{"formula": "(112̄0) NaAcPo₂ surface", "sg": "R3̄m", "case": "9.6 Å film", "xc": "HSE03", "computed band gap [eV]": 1.82}
{"formula": "(001) Ni₇GeN surface", "sg": "Pmma", "xc": "r2SCAN", "E_vac − EF [eV]": 4.97}
{"formula": "rocksalt calcium selenide", "xc": "PBEsol", "computed band gap [eV]": 1.88, "observed": "band gap = 3.85 eV (NaCl type, single crystal, 2 K, indirect, X conduction band to Gamma valence band)"}
{"formula": "SiBr₂Cl", "sg": "C2/m", "case": "at 0.5 GPa", "xc": "LDA", "remark": "without LO-TO splitting", "maximum zone-center phonon frequency (no LO-TO splitting) [cm⁻¹]": 592}
{"formula": "SrIrTeO6", "sg": "P-31c", "xc": "r2SCAN", "remark": "without LO-TO splitting", "maximum zone-center phonon frequency (no LO-TO splitting) [cm⁻¹]": 693}
{"formula": "CaUO4", "sg": "R-3m", "xc": "r2SCAN", "total (electronic + ionic) dielectric constant": 18.1}
{"formula": "(100) orthorhombic iridium monosilicide surface", "case": "Si-terminated, with 2 Ir beneath", "xc": "r2SCAN", "E_vac − EF [eV]": 5.01, "observed": "IrSi (Pnma): work function = 5.08 eV (photoemission in UHV)"}
{"formula": "YRuRhSi₂", "sg": "I4̄m2", "xc": "r2SCAN", "electric field gradient (EFG) Vzz at rhodium nuclei [×10²¹ V/m²]": 2.89, "Rh quadrupolar asymmetry parameter ηQ": 0.00, "electric field gradient (EFG) Vzz at silicon nuclei [×10²¹ V/m²]": -1.44, "Si quadrupolar asymmetry parameter ηQ": 0.96}